| formula | space group | case | lab value | method | remark | result |
|---|---|---|---|---|---|---|
| MoF3 | R-3c, rhombohedral | tungsten incorporated on the molybdenum sublattice, 1 in every 8 substituted | - | rev-vdW-DF2 | - | net spin magnetic moment per cell 0.000 Bohr magnetons; maximum atom-resolved spin moment 2.424 Bohr magnetons |
| SrAg2Si2 | I4/mmm, tetragonal | - | - | PBEsol with the coupling to phonons | - | Sommerfeld constant γ 4.03 mJ/(mol K²) |
| BaUO2Br5F | P1, triclinic | - | - | HSE06 | - | calculated min. direct gap 2.93 eV |
| LaPd3H | Pm-3m, cubic | - | - | r2SCAN | - | E_form -0.58 eV per atom |
| rocksalt CaTe | - | - | optical gap 4.1 eV | PBE | - | calculated VBM–CBM gap 1.43 eV |
| CsAg | R-3m, rhombohedral | - | - | r²SCAN+rVV10 | - | volume per atom 50.2 A^3/atom |
| MgH2P2O5 | I41, tetragonal | - | - | PBE | - | volume per atom 31.9 A^3/atom |
| RuRhSi2 | P21 | - | - | r2SCAN | - | E_form -0.69 eV per atom |
| UO2(SO4) | P21/c, monoclinic | - | formation enthalpy -2.391 eV/atom (β, 298.15 K, solution calorimetry) | HSE06+D3 | - | E_form -2.35 eV per atom |
| BaZnO2 | Cmcm | - | - | r2SCAN | - | E_form -2.26 eV per atom |
| NaCl-type SrS | - | P = 6 GPa | SrS (Fm-3m) at ambient pressure: zone-centre TO phonon 185 cm⁻¹ | PBEsol | without LO-TO splitting | maximum zone-center phonon frequency (no LO-TO splitting) 223 cm-1 |
| titanite-type CaAlSiO4F | - | - | - | r2SCAN | - | D_calc 3.44 g cm⁻³; decomposition energy (negative if stable) -2 meV atom⁻¹; cohesive energy Ec 6.26 eV per atom |
| Ba2TbSbO6 | Fm-3m, cubic | - | - | r2SCAN | - | D_calc 7.14 g cm⁻³; decomposition energy (negative if stable) -106 meV atom⁻¹ |
| w-BN | - | P = 10 GPa | - | WC | - | average electron effective mass 0.40 m₀ |
| Tc2RuC | P63/mmc, hexagonal | - | - | r2SCAN | - | total magnetic moment per atom 0.00 μB per atom |
| wurtzite InSb(10-10) | - | film thickness 16.2 Å | InSb (cubic, F-43m): surface electron affinity 4.59 eV | LDA | - | surface electron affinity 4.51 eV |